Computed values

KTiCl3 [P1]
functional: r2SCAN+U+rVV10
mean atomic volume: 26 Å³ per atom

Ta6CrOsRu4 [Immm], at 3 GPa
functional: PBEsol
mean atomic volume: 15 Å³ per atom

Cs3Bi4 [Immm]
functional: r2SCAN+rVV10
mean atomic volume: 50 Å³ per atom

CuBr (copper(I) bromide) [P63/mmc]
functional: r2SCAN
mean atomic volume: 22 Å³ per atom
experimental value: CuBr (F-43m): volume = 23.03 Å³/atom (diffraction)

TaWIr6 [P-6m2]
functional: r2SCAN
mean atomic volume: 15 Å³ per atom

Ta2NbW [P4/mmm]
functional: r2SCAN
mean atomic volume: 17 Å³ per atom

AgGa3 [Pm-3m]
functional: r2SCAN
mean atomic volume: 18 Å³ per atom

Ru4SnN2O [P-6m2]
functional: OFR2
mean atomic volume: 12 Å³ per atom